DFT results

MoTe₄Br [P1̄] by r2SCAN with spin–orbit coupling (remark: The undoped crystal's own electrons and holes change the coefficient by 10 μV/K or more up to 10¹⁹ per cm³ at 900 K, and the second set's often at heavier doping and lower temperature too. Those values, of which some even have their sign reversed, hang on the gap, and on giving electrons and holes the same relaxation time. r2SCAN usually makes a gap too narrow. HSE06 gives these bands a gap of 1.29 eV) => intrinsic electrical conductivity divided by the relaxation time at 600 K 0.0014 ×10¹⁸ per Ω m s, intrinsic electrical conductivity divided by the relaxation time at 900 K 0.047 ×10¹⁸ per Ω m s
RbV3Cl12 [P-3] by r2SCAN+U+rVV10 => magnetization M 0.2 μB per atom
Ga₅In₃TeSe₇ [P3m1], neutral indium-site vacancy (site 3 of 3), 48 atoms per supercell, pure elements as reference by r2SCAN+D4 => formation energy E_f 2.5 eV
PrClF₂ [Pnma] by r2SCAN+rVV10 => mass density 5.06 g/cc, energy above the convex hull of competing phases 23 meV per atom
AlPd₆La₂ (0001) surface [R3̄m], 17.4-Å-thick slab by DFT (r2SCAN) => electron work function 4.1 eV
Hf₃Ba₄O₁₀ [I4/mmm] by DFT (r2SCAN) (remark: without LO-TO splitting) => ω_max(Γ) 709 cm⁻¹
TaFe4Cu [F-43m] by DFT (r2SCAN) => V/N 13 Å3/atom
Ge8Te7Se [R3m] by r2SCAN+rVV10 and r2SCAN => electron Fröhlich coupling constant 0.189, binding energy of the electron polaron 3.6 meV, polaron mass for electrons 0.15 m0, dimensionless Fröhlich hole–phonon coupling constant 0.193, hole polaron binding energy 3.6 meV, effective mass of the hole polaron 0.18 m0
Na₂GeO₃ (sodium metagermanate) [Cmc2₁] by DFT (r2SCAN) => Fröhlich polaron coupling constant αe of conduction-band electrons 2.14, Fröhlich polaron binding energy for electrons 132.5 meV, mp* (large electron polaron) 0.659 m0, ε∞ (polaron model input) 2.57, static relative permittivity εs entering the polaron model 5.7, mean longitudinal optical phonon energy ħω_LO 60 meV
UP2S6 [P42/m], at 600 K by r2SCAN+rVV10 => phonon frequency at which cumulative κ_lat reaches 50% of the total 30 cm⁻¹, phonon frequency at which cumulative κ_lat reaches 90% of the total 62 cm⁻¹
Aurivillius-phase strontium bismuth tantalum oxide [Cmc2₁] by DFT (r2SCAN) (remark: signs depend on the cell's orientation) => electro-optic coefficient r33 17.1 pm/V, electro-optic coefficient r23 13.4 pm/V, electro-optic coefficient r42 12.1 pm/V, electro-optic coefficient r13 2.42 pm/V, electro-optic coefficient r51 -0.87 pm/V
cubic rubidium tetrahydridoborate [F4̄3m] by optB88-vdW => formation energy -0.5 eV per atom [expt.: RbBH4 (face-centred cubic, Fm-3m): formation enthalpy -59 kcal/mol (298 K)]
cubic nickelous oxide by vdW-DF-cx (remark: in its own antiferromagnetic order) => magnetization M 0.0 μB per atom
CrNbVO6 [P312] by r2SCANh => magnetization M 0.0 μB per atom
Ir₄Ru₃ [I4/mmm] by DFT (r2SCAN) => mass density 18.18 g/cc, average distance from each atom to its closest neighbor 2.688 Å, lattice parameter a 2.703 Å, lattice constant c 26.79 Å, ⟨dNN⟩ (Ru site, 12-fold coordination) 2.693 Å
MgCl₂·H₂O [Pnma] by r2SCAN+rVV10 => K0 28 GPa
Mo₃Y on an amorphous ZrO₂ substrate by r2SCAN with HSE06 band edges (remark: a learned potential made the glass; doubtful) => p-type Schottky barrier 4.334 eV
3R-niobium(IV) selenide by r2SCAN+rVV10 => unscreened Drude plasma energy 1.42 eV, lowest of the three principal unscreened plasma energies 1.00 eV, energy of the lowest plasmon mode 20.66 eV, threshold photon energy ħω_ib for interband absorption 1.04 eV, solar absorptance at zero transmittance 66 %, light transmittance τv of a 10 nm layer 47 % [expt.: NbSe2 (P63/mmc): plasma energy 1.21 eV (along c, conductivity sum rule to 8)]
Ti₆C₂N [P4₂/mnm] by DFT (r2SCAN) => dimensionless electron–phonon coupling (EPC) strength λ 0.37, relative contribution of the three lowest phonon branches to λ 7 %, superconducting Tc 0.31 K, superconducting critical temperature Tc (anisotropic calculation) 0.37 K, critical temperature Tc estimated with McMillan's equation 0.35 K, superconducting transition temperature from the Allen–Dynes formula 0.36 K
cinnabar-type mercury(II) selenide by r2SCAN+rVV10 => magnetization M 0.0 μB per atom
Bi₆RhSr₁₂ [R3̄] by r2SCAN+rVV10 => V/N 43 Å3/atom
Pt₉RuMn₂ [P4/mmm] by DFT (r2SCAN) => bulk resistivity times mean free path along the axis where the product is largest 13.9 ×10⁻¹⁶ Ω m², current spin polarisation P 23 %
CrV₂Ti [Immm] by DFT (PBEsol) => electronic density of states near the Fermi level (within about 0.2 eV) 1.308 states/eV per atom, avg. Fermi velocity vF 3.027 10⁵ m/s, polycrystalline shear modulus in the Voigt-Reuss-Hill approximation 56.86 GPa, isotropic Young's modulus in the Voigt–Reuss–Hill (VRH) scheme 154.7 GPa, Poisson's ratio (Hill) 0.360, longitudinal acoustic velocity (polycrystalline average) 6.418 km s⁻¹
Cs2AgPbCl6 [I4/m] by DFT (PBEsol) => electronic density of states near the Fermi level (within about 0.4 eV) 0.151 states/eV per atom